Computed values

* rhombohedral Ca13Mg8Te7O42 (space group R3): r2SCAN, of the electrons alone, at long wavelengths optical index n 1.853, linear birefringence 0.005
* Nowotny–Juza LiZnP: DD-RSH-CAM with spin-orbit coupling calculated energy by which the lowest direct gap exceeds the band gap with the DD-RSH-CAM functional 0.79 eV
* rhombohedral As2Se3 (space group R-3m), nanosheet, 2 layers: r2SCAN+rVV10 surface ionization potential (IP) 5.28 eV
* orthorhombic PbCaO2 (100) surface (space group Pmma), 7.4 Å film: RPBE+D3 (remark: doubtful: it includes the strain energy of another functional's geometry) E_surf 0.53 J/m²
* rhombohedral Sb (space group R-3m), at 2 GPa: PBEsol cell volume per atom 28.6 Å^3/atom; vs experiment: Sb (R-3m) at ambient pressure: volume 30.20 Å³/atom (diffraction)
* orthorhombic Al3AsSb2 (010) surface (space group Imm2), 19.1 Å film: rSCAN surface ionization potential (IP) 5.18 eV
* hexagonal CaBeF4 (space group P6_222): PBE calculated minimum direct energy gap 7.29 eV
* tetragonal RbAlO2 (space group I-42d): PBE cell volume per atom 16.0 Å^3/atom; vs experiment: RbAlO2 (Fd-3m): volume 15.47 Å³/atom (diffraction)
* CrBO3 (space group R-3c): PBE calculated VBM–CBM gap 1.49 eV
* monoclinic ZrTiSe3Te (space group Pm): r2SCAN+D3(BJ) cell volume per atom 25.1 Å^3/atom
* cubic Co2TiGe (space group Fm-3m), double counting: fixed, kelvin: 600: PBEsol+DMFT at 600 K with a fixed double counting, paramagnetic DMFT bandgap Eg in the PM phase 0.0 eV, effective mass enhancement from dynamical mean-field theory 1.9, DMFT electronic specific heat coefficient per formula unit 25.4 mJ/(mol K²), maximum single-axis long-lived local moment of the paramagnetic phase from DMFT 0.5 μ_B, largest equal-time local moment along one axis in DMFT 1.57 μ_B
* tetragonal ZrH2: LDA electronic density of states near the Fermi level (within about 0.2 eV) 0.192 states/eV per atom, average Fermi velocity 4.530 10⁵ m/s, G_VRH 35.68 GPa, E_VRH 99.03 GPa, single-crystal elastic constant C11 252.6 GPa, single-crystal elastic constant C12 102.9 GPa